* Ca5In2Sb6 (Pbam): DFT-r2SCAN (remark: without LO-TO splitting) highest phonon wavenumber at q = 0 (without LO–TO splitting) 215 cm-1
* HfZr2NbN4 (I-4m2): DFT-PBEsol lowest ω_opt(Γ) (< 0 if imaginary) 144.7 cm-1, phonon resistivity ρph perpendicular to c at room temperature 25.05 uOhm cm, phonon contribution to the c-axis resistivity at room temperature 27.12 uOhm cm, λep 1.368, mean free path le of conduction electrons at room temperature 2.886 nm
* LaB6 (Pm-3m): DFT-PBEsol cell length a 4.130 Å, mass density 4.803 g cm⁻³, mean nearest-neighbour distance 1.847 Å, distance from lanthanum to the closest atom in its first coordination shell 3.034 Å, longest center-to-vertex distance in the La coordination polyhedron 3.034 Å; vs experiment: a = 4.156 Å (cubic hexaboride, 300 K, neutron powder diffraction), density 4.73 g/cm³
* YTiO3Cl (C2/m): DFT-PBEsol mass density 4.17 g cm⁻³
* monoclinic InSe (C2/m), sheet, 3 layers: SevenNet-l3i5+D3(BJ) (machine-learned potential) cleavage energy 0.48 J m⁻²
* ordered Nb0.5Ta0.5 (Pm-3m): DFT-r2SCAN (remark: without LO-TO splitting) highest phonon wavenumber at q = 0 (without LO–TO splitting) 194 cm-1
* VReCl6 (P31m): r²SCAN+U E_f -1.16 eV per atom
* Sb2AsF9 (Ama2): a switching path (energies and Berry phases in r²SCAN) intrinsic coercive field 25.7 MV/cm
* As4O9F2 (I4/m): r²SCAN+D4 mass density 3.99 g cm⁻³, energy relative to the most stable decomposition products 26 meV/atom
* UO3 (P63/mmc), no spin: r²SCAN+U bulk modulus B0 172 GPa
* w-BN, at 3 GPa: PW91 atomic volume 5.9 Å^3/atom; vs experiment: BN (F-43m) at ambient pressure: volume 5.91 Å³/atom (diffraction)
* Li2CuGe (F-43m): DFT-PBE mass density 4.69 g cm⁻³, energy relative to the most stable decomposition products -32 meV/atom, energy of cohesion 2.94 eV per atom, DOS at the Fermi level 0.26 per eV per atom